First-principles data

AlZnAgTi in No. 216 was studied in GGA-PBEsol, where its formation energy equals -0.11 eV per atom.
Within r²SCAN, GaCo2 in No. 62 is found to have an electrons per atom (filled shells, Co 3d) of 7.8, a band centre from the Fermi level (filled shells, Co 3d) of -2.60 eV, an electrons per atom (filled shells, Ga 4s) of 1.2, a band centre from the Fermi level (filled shells, Ga 4s) of -7.76 eV, an electrons per atom (filled shells, Ga 4p) of 2.6 and a band centre from the Fermi level (filled shells, Ga 4p) of -4.40 eV.
Fm-3m HfO2(110) on a Pca21 ZrO2(110) substrate was studied in r2SCAN+rVV10 with HSE06 band edges, where its valence offset (film less substrate) equals 0.51 eV and its conduction offset (film less substrate) equals 0.45 eV.
C26H20Eu2N4O18 in P-1 was studied in r2SCAN+rVV10, where its magnetic moment equals 0.09 μB per atom.
Within r2SCAN+rVV10, PaOBr3 in C2/m is found to have a bulk over shear modulus of 2.08, a longitudinal sound speed of 2.40 km/s, a transverse sound speed of 1.30 km/s, a mean sound speed of 1.45 km/s, a Debye temperature of 141 K and a minimum lattice thermal conductivity of 0.30 W/(m K).
Within r2SCAN+rVV10, amorphous Ta2O5-HfO2-Nb2O5 (molar ratio 57.4:36.1:6.6) (remark: a learned potential made the glass) is found to have a density of 7.512 g/cm³, a Young's modulus of 92.363 GPa, a mean coordination of the cations of 5.689, a mean bond length of 1.990 Å and a formation energy of -3.137 eV/atom.
Within SevenNet-l3i5 (machine-learned potential), TiGe in Imm2 (on the lattice of SnGe) is found to have a lowest optical phonon at the zone centre (negative if imaginary) of -45.94 cm⁻¹.
Within r²SCAN, AlFeMnW (210) in No. 216 (spin polarisation off) is found to have a surface energy of 3.69 J/m².
Ba3Au4Ge2 in C2/m was studied in r²SCAN, where its unscreened plasma energy of free electrons equals 2.47 eV, its least unscreened plasma energy over polarisations equals 0.86 eV, its lowest plasmon equals 8.42 eV, its plasmonic quality −ε1/ε2 at 633 nm equals 0.28, its sunlight absorbed by an opaque piece equals 46 % and its daylight through a 10 nm film equals 40 %.
MgTi2Pt2CuZn2 in P-4m2 was studied in r²SCAN, where its field gradient Vzz (Zn) equals -0.39 ×10²¹ V/m², its quadrupole coupling size (Zn) equals 1.14 MHz and its highest NQR line (Zn) equals 0.343 MHz.
Within HSE, InAl3As4 in P-43m is found to have a calculated least direct gap of 2.18 eV.
In the lab, Ta2MgO6 (P42/mnm) shows a volume of 11.38 Å³/atom (diffraction). trirutile-type Ta2MgO6 (compare: structure) was studied in LDA, where its volume in LDA equals 11.09 Å³ per atom and its formation energy in LDA equals -3.200 eV per atom.
GeSbSe in No. 12 was studied in r2SCAN+rVV10, where its calculated least direct gap equals 0.80 eV and its calculated band gap with spin-orbit coupling equals 0.21 eV.
Ca3InAs3 in Pnma was studied in r2SCAN+rVV10, where its mean Bader basin volume (Ca) equals 14.6 Å³, its mean Bader basin volume (In) equals 21.7 Å³ and its mean Bader basin volume (As) equals 37.8 Å³.
TeSe2 in No. 166 was studied in r2SCAN with spin–orbit coupling (remark: The undoped crystal's own electrons and holes change the coefficient by 10 μV/K or more up to 10¹⁹ per cm³ at 300 K, up to 10²⁰ at 600 K and up to 10²⁰ at 900 K, and the second set's often at heavier doping and lower temperature too. Those values, of which some even have their sign reversed, hang on the gap, and on giving electrons and holes the same relaxation time. r2SCAN usually makes a gap too narrow. HSE06 gives these bands a gap of 0.32 eV), where its undoped conductivity over relaxation time (300 K) equals 0.11 ×10¹⁸ per Ω m s, its undoped conductivity over relaxation time (600 K) equals 1.2 ×10¹⁸ per Ω m s and its undoped conductivity over relaxation time (900 K) equals 3.2 ×10¹⁸ per Ω m s.
Experiment gives Cu2TlO2 (Imma) a volume of 14.99 Å³/atom (diffraction). Cu2TlO2 in No. 74 was studied in r²SCAN, where its volume equals 15.0 Å³ per atom.